Simulation summary

In the lab, CrI3 (R-3) shows an ordered moment of 3 μB (for Cr, 4 K, neutron powder diffraction). We ran r2SCAN+U+rVV10 on high-temperature monoclinic CrI₃ and found that its μ_Cr is 3.18 μB.

We ran r²SCAN on HfTiMn2Ir2Al2 (space group P-4m2) and found that its Ti quadrupolar coupling magnitude is 6.06 MHz, its maximum titanium nuclear quadrupole resonance (NQR) frequency is 1.29 MHz, its Mn-site V_zz is -0.38 ×10²¹ V/m², its Mn quadrupolar coupling magnitude is 3.01 MHz and its maximum manganese nuclear quadrupole resonance (NQR) frequency is 0.839 MHz.